Q: What does r2SCAN+U shifted to the HSE06 gap give for Sr3Ca5Mn8O24 (P4/mmm)?
A: The RI (long-wavelength limit) is 2.60, the clamped-ion dielectric permittivity ε(∞) is 6.74, the refractive index at a wavelength of 589 nm is 2.96, the long-wavelength birefringence is 0.012, the birefringence at 589 nm is 0.025 and the photon energy hν at the 1 per micron onset of direct absorption is 2.44 eV.

Q: What does DFT (r2SCAN) give for CoCrN2 (R3m)?
A: The size of the Cr NMR quadrupolar coupling CQ is 3.11 MHz and the highest ν_NQR(Cr) is 1.56 MHz.

Q: What does DFT (r2SCAN) give for FeNi₃ (Cmmm, #65)?
A: The Im ε_inter at ħω = 0.5 eV is 33, the Im ε_inter at ħω = 0.75 eV is 25, the Im ε_inter at ħω = 1 eV is 23, the Im ε_inter at ħω = 1.25 eV is 30, the Im ε_inter at ħω = 1.5 eV is 30 and the Im ε_inter at ħω = 2 eV is 23.

Task: estimate the hybrid DFT (HSE06) result for RaPdF₄ (Cmc2₁, #36).
Answer: theoretical bandgap 3.73 eV

As measured, BaSi (Cmcm) has a volume of 30.97 Å³/atom (diffraction).
Task: estimate the N12 result for barium monosilicide (Imma, #74).
Answer: V/N 26.5 A^3/atom

Task: estimate the DFT (r2SCAN) result for CaLaAu₃ (Cmcm, #63).
Answer: Drude plasma frequency 3.76 eV, rms band velocity at the Fermi level 4.52 ×10⁵ m/s, bulk resistivity × electron mean free path 17.3 ×10⁻¹⁶ Ω m², smallest principal plasma frequency 3.58 eV, ωp,max 4.07 eV and ρλ product along the best axis 14.3 ×10⁻¹⁶ Ω m²

Q: What does LAK give for Zr5Ta (P-62m) (remark: doubtful: it includes the strain energy of another functional's geometry)?
A: The formation enthalpy is 0.12 eV/atom.

Task: estimate the r2SCAN+rVV10 result for amorphous Hf51Si33Mg16 oxide (remark: a learned potential made the glass).
Answer: mass density 6.318 g cm⁻³, modulus of elasticity 113.280 GPa, mean number of nearest neighbours around a cation 5.288, average bond distance 1.979 angstrom and E_form -3.362 eV/atom

Task: estimate the DFT (r2SCAN) result for Pt₂AgGa (P4/mmm, #123).
Answer: formation enthalpy -0.43 eV/atom

Q: What does DFT (r2SCAN) give for FeNi₁₄Ir (Amm2, #38)?
A: The formation enthalpy is 0.00 eV/atom.

Task: estimate the r2SCAN with HSE06 band edges result for the point defect P_Al in InAl₃P₄ (P4̄3m, #215).
Answer: emission FWHM at 300 K for electron capture in charge state +2 0.30 eV

Task: estimate the DFT (r2SCAN) result for LaIn₂ (Fd3̄m, #227).
Answer: number of electrons in occupied 5p states per In atom 2.0 and indium 5p band centre (filled states only, Fermi level at zero) -2.77 eV